Within DD-RSH-CAM, a substitutional lithium impurity at the magnesium site in dolomite (calcium magnesium dicarbonate) (remark: further charges may be stable) is found to have an acceptor ionization energy (-1/0) of 2.59 eV and a (-1/0) charge transition level below the CBM of 7.64 eV.
Sc5Se7 [C2/m] was studied in r²SCAN, where its real part ε1 of the complex permittivity for 633 nm light equals 9.8 and its Im(ε) at 633 nm equals 0.91.
KSr4(BO3)3 [Ama2] was studied in r²SCAN, where its shear modulus G equals 44.1 GPa, its Young modulus equals 113 GPa, its Poisson's ratio equals 0.28, its ρ equals 4.13 g/cm3, its K equals 83.7 GPa and its Ranganathan–Ostoja-Starzewski anisotropy index equals 0.15. When KSr4(BO3)3 (Ama2) is measured, the density is 4.143 g/cm³ (powder, X-ray density, X-ray diffraction).
In9La2Sr [#123] was studied in r²SCAN, where its electronic DOS at the Fermi energy equals 0.55 per eV per atom.
CaCr2O10P2 [#70] was studied in HSE06, where its largest sphere-integrated Cr moment magnitude equals 1.86 μ_B and its largest sphere-integrated O moment magnitude equals 0.32 μ_B.
Within MACE-MPA-0+D3(BJ) (machine-learned potential), pyrochlore-type indium pyrosilicate (+2% biaxial strain parallel to (001)) is found to have a cell volume per atom of 10.0 Å^3/atom. Measurements on unstrained In2Si2O7 (C2/m) find a volume of 11.89 Å³/atom (300 K, diffraction).
BCaPt4 [#191] was studied in r²SCAN, where its unscreened Drude plasma energy equals 4.49 eV, its minimum Drude plasma frequency over polarization directions equals 4.01 eV, its energy of the lowest plasmon mode equals 19.77 eV, its plasmonic quality factor −ε1/ε2 at 633 nm equals 0.23, its solar absorptance at zero transmittance equals 39 % and its daylight transmittance of a 10 nm film equals 26 %.
Te66Sb20Se14 glass was studied in r2SCAN+rVV10 (remark: a learned potential made the glass), where its mass density equals 5.71 g/cm3.
orthorhombic perovskite rubidium niobate was studied in r²SCAN, where its energy above hull (E_hull) equals 28 meV atom⁻¹, its cohesion energy equals 5.84 eV per atom and its ρ equals 5.45 g/cm3.
Within r²SCAN, In2Mg2Sn3 [#65] is found to have an electronic density of states N(EF) with SO coupling of 0.42 per eV per atom.
RbK2YbV2O8 [P-3m1] was studied in r²SCAN, where its magnetic moment equals 0.07 μB/atom.
MgMnNi4Au2N2 [I4/mmm] was studied in r²SCAN (remark: not the ground state), where its electronic DOS in a window of about ±0.2 eV centered on the Fermi energy equals 0.479 states/eV per atom, its spin polarization ratio near the Fermi energy equals -3.62 % and its largest atomic spin magnetic moment equals 3.228 μ_B.
Within r2SCAN+rVV10 with HSE06 band edges, C on P's site in BaCaMgSbP [Cmc21] is found to have an emission linewidth at 300 K for electron capture by the 0 charge state of 0.31 eV.
Within r²SCAN, Zn3Sb2 [P-421m] is found to have an average partial charge on zinc by Bader partitioning of 0.34 e and an average partial charge on antimony by Bader partitioning of -0.51 e.
N4OTi5 [#194] was studied in r2SCAN with the coupling to phonons, where its electronic heat capacity coefficient calculated with r2SCAN, after any correction for spin-orbit interaction equals 17.93 mJ/(mol K²).
CdNa6Si2 [#12] was studied in r²SCAN, where its electron effective mass m* equals 0.36 m₀.